Computed values

1. rock salt SnAs (Fm3̄m): DFT (PBE) density of states within about 0.2 eV of the Fermi energy 0.330 states/eV per atom, average vF 14.47 10⁵ m/s
2. Cs₂AuBr (P4/mmm): G0W0 with spin-orbit coupling computed band-gap energy 4.03 eV
3. ordered Hf₀.₂₅Zr₀.₇₅N (I4/mmm): DFT (r2SCAN) density of states within about 0.2 eV of the Fermi energy 0.305 states/eV per atom, GH 161.0 GPa, E_VRH 402.4 GPa, stiffness matrix element C11 570.8 GPa, stiffness matrix element C12 117.6 GPa, stiffness matrix element C13 117.8 GPa
4. RbNaCu₂O₄ (Cmmm): hybrid DFT (HSE06) HSE06 bulk modulus 39 GPa, elastic shear modulus μ at the HSE06 level 22 GPa, HSE06 Young's modulus 57 GPa
5. KMgScTe3 (Cmcm): DFT (r2SCAN) (remark: without LO-TO splitting) top zone-centre optical mode 296 1/cm
6. ordered Hf₀.₅Ti₀.₅N (P4/mmm), superlattice, 1/1 stacking: DFT (r2SCAN) volume per atom 10.7 Å^3/atom
7. BN (P6̄m2), 2D sheet, thickness of 3 layers: DFT-LDA energy of cleavage 0.16 J/m^2
8. ordered Ga₀.₅Al₀.₅N (P4/mmm), uniaxial strain ε = -1% along [001]: DFT-LDA total energy per atom referenced to zero strain 1.141 meV atom⁻¹, uniaxial normal stress (compression negative) -3.855 GPa
9. Cd₂ZnS₃ (Cmc2₁): hybrid DFT (HSE06) computed band-gap energy 2.48 eV
10. galena (PbS): DFT-LDA (remark: without LO-TO splitting) top zone-centre optical mode 98 1/cm [experiment: highest zone-centre phonon = 65 cm⁻¹ (at 300 K)]
11. Nb₄Fe₄Si₇ (I4/mmm): DFT (r2SCAN) volume per atom 13.2 Å^3/atom
12. Ba2EuI4Br2 (P-1): DFT (PBE) magnetic moment 0.78 μ_B/atom